Calculated properties

When MoF3 in P6_322, no. 182 is calculated with r2SCAN+U, the computed minimum direct energy gap is 4.64 eV. We ran r2SCAN0 on chalcopyrite AgGaS2 in I-42d, no. 122 and found that its computed minimum direct energy gap is 3.31 eV. As measured, AgGaS2 (I-42d) has a band gap of 2.73 eV. We ran HSE06 on KMnInCl4 in P2_1/m, no. 11 and found that its computed minimum direct energy gap is 4.48 eV. When AgPSe3 in C2/m, no. 12 is calculated with GW (G0W0@r2SCAN), the computed minimum direct energy gap is 1.76 eV, the quasiparticle renormalization factor Z at the VBM is 0.75, the renormalisation factor Z at the conduction-band minimum is 0.75, the computed band gap with SOC is 1.57 eV and the computed direct band gap with SOC is 1.76 eV. When AuUI6 in C2/m is calculated with HSE06, the computed minimum direct energy gap is 1.19 eV. We ran HSE06 on Sn2SiS4 in Cm, no. 8 and found that its computed minimum direct energy gap is 2.27 eV, its computed band gap with SOC is 1.40 eV and its computed direct band gap with SOC is 2.26 eV. In experiments on Sn2SiS4 (monoclinic, P21/c), the band gap is 2.0 eV. When GaCl3 in C2/m, no. 12 is calculated with HSE06, the computed minimum direct energy gap is 5.47 eV. When Na4MoO4Te in P-42m, no. 111 is calculated with HSE06, the computed minimum direct energy gap is 3.12 eV. When Ag2HgSiSeS3 in Cm, no. 8 is calculated with HSE06, the computed minimum direct energy gap is 1.52 eV and the computed band gap with SOC is 1.33 eV. When C32H36FeN4 in P-1, no. 2 is calculated with HSE06, the computed minimum direct energy gap is 1.49 eV. When CuZn2TeO6 in P21/c is calculated with HSE06, the computed minimum direct energy gap is 3.47 eV and the computed band gap with SOC is 3.33 eV. When SrW2O6 in C2/m is calculated with HSE06, the computed minimum direct energy gap is 1.91 eV. When orthorhombic Ba2In2O5 is calculated with HSE06, the computed minimum direct energy gap is 2.19 eV and the computed band gap with SOC is 2.19 eV. Experiment gives Ba2In2O5 (Ima2) an optical gap of 2.94 eV (at an unstated temperature, by diffuse reflectance spectroscopy, on a polycrystal). We ran HSE06 on TlSr2IO6 in R3, no. 146 and found that its computed minimum direct energy gap is 3.84 eV, its computed band gap with SOC is 3.61 eV and its computed direct band gap with SOC is 3.78 eV. When Cd3Te2Se in Cc, no. 9 is calculated with HSE06, the computed minimum direct energy gap is 1.47 eV and the computed band gap with SOC is 1.23 eV. When Tl2AgBr3Cl in Amm2, no. 38 is calculated with HSE06, the computed minimum direct energy gap is 0.94 eV and the computed band gap with SOC is 0.79 eV. We ran HSE06 on Hf2MoO6 in P-1, no. 2 and found that its computed minimum direct energy gap is 1.85 eV. We ran r2SCAN+rVV10 on CuInAt4 in I-4, no. 82 and found that its computed minimum direct energy gap is 0.96 eV, its computed band gap with SOC is 0.37 eV and its computed direct band gap with SOC is 0.37 eV. When Y3BiO3 in C2/m is calculated with HSE06, the computed minimum direct energy gap is 1.23 eV, the computed band gap with SOC is 0.70 eV and the computed direct band gap with SOC is 1.14 eV. When (NO)(BF4) in Pnma is calculated with HSE06+D3, the computed minimum direct energy gap is 4.85 eV, the D_calc is 2.24 g/cm^3 and the E_compound − E_competing phases is -71 meV per atom. When (NO)(BF4) (Pnma) is measured, the density is 2.185 g/cm³ (rhombic, 298 K). We ran HSE06 on BiInTe3 in P2_1/m, no. 11 and found that its computed minimum direct energy gap is 0.72 eV, its computed band gap with SOC is 0.23 eV and its computed direct band gap with SOC is 0.30 eV. When BaYbHf2O6 in Pmn21 is calculated with HSE06, the computed minimum direct energy gap is 2.32 eV. We ran HSE06 on YBi2O4Br in P4/mmm, no. 123 and found that its computed minimum direct energy gap is 2.85 eV and its computed band gap with SOC is 2.06 eV. When Ca2MnNpO6 in R-3 is calculated with HSE06, the computed minimum direct energy gap is 2.20 eV. When Cu3Sn(PO4)4 in Pm, no. 6 is calculated with HSE06, the computed minimum direct energy gap is 1.55 eV and the computed band gap with SOC is 1.44 eV. When SnP2Se3S3 in R3, no. 146 is calculated with HSE06, the computed minimum direct energy gap is 1.68 eV. When NaIn2GaF6 in Fm-3m, no. 225 is calculated with r2SCAN, the computed minimum direct energy gap is 3.47 eV. When CsLa2CuSe4 in Cmcm, no. 63 is calculated with HSE06, the computed minimum direct energy gap is 1.85 eV and the computed band gap with SOC is 1.78 eV. We ran HSE06 on PtGeS in Pca2_1, no. 29 and found that its computed minimum direct energy gap is 1.96 eV and its computed band gap with SOC is 1.40 eV. We ran HSE06 on Na2SrCaCl6 in R3 and found that its computed minimum direct energy gap is 6.88 eV and its computed band gap with SOC is 6.86 eV. We ran HSE06 on Ag2CdGeTe2Se2 in C2, no. 5 and found that its computed minimum direct energy gap is 0.80 eV, its computed band gap with SOC is 0.63 eV and its computed direct band gap with SOC is 0.63 eV. When In7IrVO8 in F-43m, no. 216 is calculated with HSE06, the computed minimum direct energy gap is 1.85 eV and the computed band gap with SOC is 1.78 eV.